monoclinic RbCrP2Se2S5 (C2) / HSE06 / calculated band gap: 2.8 eV
Pb(111)/rock salt-type TaN(110) interface / r2SCAN+rVV10 / spacing: 2.50 Å
MgHgSe2 (I-42d) / r²SCAN / shear modulus: 15 GPa / Young's modulus: 42 GPa
tetragonal Cu2PtAl(2 1 3) surface (I-4m2) / r2SCAN+rVV10 / surface energy: 1.9 J/m2
Mg3BeAl8O16 (P63mc) / r²SCAN / elastic constant (C11): 375 GPa / elastic constant (C12): 137 GPa / elastic constant (C13): 98.4 GPa / elastic constant (C33): 421 GPa / elastic constant (C44): 103 GPa
hexagonal Zr9N10 (P63/mmc) / r²SCAN / formation energy: -1.8 eV/atom
amorphous IZO (In:Zn = 52:48) / r2SCAN+rVV10 (remark: a learned potential made the glass) / electronic dielectric constant: 4.54 / static dielectric constant: 14.8
tetragonal RhCu2Al (P4/mmm) / GGA-PBEsol / lowest optical phonon at the zone centre (negative if imaginary): 166.2 cm⁻¹ / resistivity from phonons at 300 K (in the basal plane): 7.627 μΩ cm / resistivity from phonons at 300 K (along c): 20.68 μΩ cm / electron-phonon coupling constant λ: 0.254 / electrons' mean free path at 300 K: 15.90 nm
CrW2Se4S2 (Pc) / r2SCAN+rVV10 / electrons per atom (filled shells, Cr 3d): 4.9 / band centre from the Fermi level (filled shells, Cr 3d): -2.64 eV / electrons per atom (filled shells, W 5d): 5.0 / band centre from the Fermi level (filled shells, W 5d): -2.97 eV / electrons per atom (filled shells, Se 4p): 4.2 / band centre from the Fermi level (filled shells, Se 4p): -3.51 eV
monoclinic Ba2SrMg2Bi4 (C2/m) / r²SCAN / volume: 36 Å³/atom
rhombohedral SrYSe2 (R-3m) / r2SCAN+rVV10 / permittivity at 633 nm (ε1): -0.08 / permittivity at 633 nm (ε2): 1.3
Sr3ScSn2O9 (P-3m1) / HSE06 / calculated band gap: 0.0 eV
Na2FeO3 (Cc) / r2SCAN+U / largest atomic moment: 3.12 μB / magnetisation: 0.00 T / lead of parallel spins over the best other order: -8 meV per magnetic atom
Ag3PS4 (I-42m), -1% biaxial strain in the (001) plane / HSE06 / calculated smallest direct gap: 2.579 eV / energy relative to the unstrained cell: 0.729 meV/atom / mean in-plane stress, positive in tension: -0.505 GPa [experimental value: unstrained Ag3PS4 (Pmn21): band gap 2.43 eV (powder, diffuse reflectance)]
TiTa3N6 (P21/m) / r²SCAN / magnetic moment: 0.0 μB/atom
LaMn2SiGeC (P4mm) / HISS / calculated band gap: 0.0 eV
monoclinic Sr3La2PuTe6 (C2/m) / r2SCAN+rVV10 / sizes of spin moments (with spin-orbit coupling, Pu): 5.23 μB
Y2Rh3Sn5 (Cmc21) / r²SCAN / states at the Fermi level: 0.40 per eV per atom
rhombohedral Ir3Al4 (R-3m) / r²SCAN / states at Fermi level with spin-orbit coupling: 0.45 per eV per atom / cohesive energy with spin-orbit coupling: 5.69 eV/atom
monoclinic BaAl4Te7 (Pc) / r2SCAN+rVV10 / gap slope with pressure: -42.9 meV/GPa / calculated gap slope with log volume: 1.17 eV / calculated least direct gap slope with log volume: 1.17 eV / hydrostatic bulk modulus: 27.3 GPa
BeZnS2 (Cm) / r²SCAN / static dielectric constant: 8
monoclinic NaSm(SeO3)(SeO4) (P21/c) / r²SCAN / volume: 14 Å³/atom [experimental value: volume 13.85 Å³/atom (diffraction)]
orthorhombic Mo2Pd5Ir (Amm2) / r²SCAN / density: 12.87 g/cm³ / mean distance to the nearest neighbour: 2.684 Å / lattice constant a: 4.535 Å / lattice constant b: 5.423 Å / lattice constant c: 9.614 Å / mean distance from Ir to its 12 nearest neighbours: 2.757 Å
monoclinic Na2Cu3(SeO3)4·4H2O (P21/c) / r²SCAN / electron density of states mass: 14 m_e / effective density of conduction states at 300 K: 1.3e+21 per cm³ / distance to the next conduction band of its spin: 0.00 eV / hole mass: 38 m_e / hole density of states mass: 13 m_e / effective density of valence states at 300 K: 1.2e+21 per cm³